Computed values

AlTaO4 (aluminum tantalum oxide) [Pbcn, orthorhombic] / DFT (r2SCAN) / volume 10.0 Å³ per atom; vs measured: volume 10.06 Å³/atom (diffraction)
RbAu5 [P6/mmm] / DFT (r2SCAN) / width of the hyperbolic range of photon energy 0.31 eV / chroma C* 7 / lightness L* 78 / redness a* -5 / yellowness b* 5 / least plasma energy over polarisations 4.60 eV
MgMn3C4 (magnesium manganese carbide) [P-43m, cubic] / DFT (r2SCAN) / volume 11.5 Å³ per atom
In2AlPSb2 [I-4m2, tetragonal] / HSE06@PBE / theoretical band gap 0.84 eV
TiNbCN [P3m1] / PET-OMat-S (machine-learned potential) / lowest optical phonon at the zone centre (negative if imaginary) 177.3 cm⁻¹
KNa2Bi3 [P4/mmm] / r2SCAN+rVV10 / least plasma energy over polarisations 1.83 eV / share of sunlight that a flat surface absorbs 28 % / plasmonic quality −ε1/ε2 at 555 nm 7.34 / reflectance at 555 nm 71 % / contrast of the reflectance between polarisations at 555 nm 75 points
CsY(CN2)2 [R-3m, rhombohedral] / r2SCAN+rVV10 / magnetic moment 0.00 μB per atom
HoPd2Sb (holmium palladium antimonide) [Fm-3m, cubic] / DFT (r2SCAN) / density 10.81 g/cm³ / states at Fermi level 0.29 per eV per atom
Tl3In2F7 (thallium indium fluoride) [P312, trigonal] / optB86b-vdW / density 6.39 g/cm³ / energy above competing phases 96 meV/atom
Au2Ga5Sb (gold gallium antimonide) [P-3m1, trigonal] / r2SCAN+rVV10 / formation energy -0.17 eV per atom
SbInSe2Te, ultrathin sheet / r2SCAN+rVV10 (remark: doubtful) / electron affinity 4.01 eV
Hg2SSe [P3m1, trigonal], Cd incorporated on the Hg sublattice (Cd_Hg) (site 3 of 6), 1 in 18 / PBE+D3(BJ) (remark: doubtful: it includes the strain energy of another functional's geometry) / substitution energy -0.86 eV
zinc-blende ZnSe [F-43m], +2% uniaxial strain along [001] / DFT (PBEsol) (remark: without LO-TO splitting) / highest zone-center phonon 209 cm⁻¹; vs measured: unstrained ZnSe (zinc blende, F-43m): highest zone-centre phonon 205 cm⁻¹ (powder, 300 K, Raman scattering)
ThNi3Zn2 [Cmmm] / DFT (r2SCAN) / formation energy -0.38 eV per atom
NbTiN2 (niobium titanium nitride) [P-6m2, hexagonal] / DFT (PBE) / density of states within about 0.2 eV of the Fermi level 0.459 states/eV per atom / mean Fermi velocity 3.711 10⁵ m/s
Mo [Im-3m] / DFT (PBEsol) / bulk modulus 281 GPa; vs measured: bulk modulus 272.5 GPa (298 K, isothermal)